DFT-r2SCAN predicts that Sn4SF6 (space group Cmc21) has a r2SCAN band gap without spin-orbit coupling of 2.70 eV.
DFT-r2SCAN gives Rb2SeI4 (space group I4/mmm) a r2SCAN band gap without spin-orbit coupling of 1.65 eV.
DFT-r2SCAN gives PdPbP2O7 (space group Pnma) a r2SCAN band gap without spin-orbit coupling of 0.94 eV.
DFT-r2SCAN gives CuAuSeS3 (space group P21/m) a r2SCAN band gap without spin-orbit coupling of 0.52 eV.
DFT-r2SCAN predicts that C15H18O4S (space group P-1) has a r2SCAN band gap without spin-orbit coupling of 4.17 eV.
DFT-r2SCAN predicts that RbScSnCl6 (space group P312) has a r2SCAN band gap without spin-orbit coupling of 3.26 eV.
DFT-r2SCAN gives Li5CoH8 (space group Cmmm) a r2SCAN band gap without spin-orbit coupling of 2.76 eV.
DFT-r2SCAN gives K2Cd2O3 (space group P21/c) a r2SCAN band gap without spin-orbit coupling of 1.07 eV.
DFT-r2SCAN predicts that AuKRbAs (space group Ama2) has a r2SCAN band gap without spin-orbit coupling of 1.27 eV.
In the lab, CsPbCO3F (P-6m2) shows a band gap of 4.15 eV. DFT-r2SCAN predicts that CsPbCO3F (space group P-6m2) has a r2SCAN band gap without spin-orbit coupling of 3.98 eV.
DFT-r2SCAN predicts that Ta2Ag3Cs3S8 (space group C2) has a r2SCAN band gap without spin-orbit coupling of 2.50 eV.
DFT-r2SCAN gives UCaK4Si4O14 (space group P-4n2) a r2SCAN band gap without spin-orbit coupling of 2.44 eV.
DFT-r2SCAN predicts that PtBaF6 (space group R-3) has a r2SCAN band gap without spin-orbit coupling of 3.22 eV.
DFT-r2SCAN predicts that PbAgSF (space group P4/nmm) has a r2SCAN band gap without spin-orbit coupling of 1.65 eV.
DFT-r2SCAN gives PbLi2Cs2Br6 (space group C2/m) a r2SCAN band gap without spin-orbit coupling of 3.99 eV.
DFT-r2SCAN gives ordered CuIn0.5Al0.5SeS (space group P1) a r2SCAN band gap without spin-orbit coupling of 0.92 eV.
DFT-r2SCAN predicts that PbSO3 (space group P21/m) has a r2SCAN band gap without spin-orbit coupling of 3.75 eV.
DFT-r2SCAN predicts that YPb2KBr8 (space group P2/m) has a r2SCAN band gap without spin-orbit coupling of 3.46 eV.
DFT-r2SCAN predicts that LaCa3P2N (space group Immm) has a r2SCAN band gap without spin-orbit coupling of 0.90 eV.
DFT-r2SCAN gives Al2BaTe4 (space group I422) a r2SCAN band gap without spin-orbit coupling of 1.95 eV.
DFT-r2SCAN gives Ba2PO3N (space group Pnma) a r2SCAN band gap without spin-orbit coupling of 4.10 eV.
DFT-r2SCAN gives K3I2Br (space group Immm) a r2SCAN band gap without spin-orbit coupling of 4.62 eV.
DFT-r2SCAN gives KCsSe (space group Pnma) a r2SCAN band gap without spin-orbit coupling of 2.85 eV.
DFT-r2SCAN gives NH4SbO2 (space group P21/c) a r2SCAN band gap without spin-orbit coupling of 3.25 eV.
DFT-r2SCAN predicts that ThHgF6 (space group Fm-3m) has a r2SCAN band gap without spin-orbit coupling of 4.37 eV.
Experiment gives TiIrSb (F-43m) an optical gap of 2.4 eV (diffuse reflectance). DFT-r2SCAN gives half-Heusler TiIrSb (space group F-43m) a r2SCAN band gap without spin-orbit coupling of 1.07 eV.
DFT-r2SCAN gives BiCdK2H (space group P21/m) a r2SCAN band gap without spin-orbit coupling of 0.91 eV.
DFT-r2SCAN predicts that Ba6Bi2SbN (space group P21/c) has a r2SCAN band gap without spin-orbit coupling of 0.84 eV.
DFT-r2SCAN predicts that Ba2B2O5 (space group P21/c) has a r2SCAN band gap without spin-orbit coupling of 4.39 eV.
DFT-r2SCAN predicts that C14H24Br3CoN4 (space group P-1) has a r2SCAN band gap without spin-orbit coupling of 1.70 eV.
DFT-r2SCAN gives C4N4S4Cl2 (space group Pbca) a r2SCAN band gap without spin-orbit coupling of 1.23 eV.
DFT-r2SCAN gives TlLiKF5 (space group C2/c) a r2SCAN band gap without spin-orbit coupling of 3.98 eV.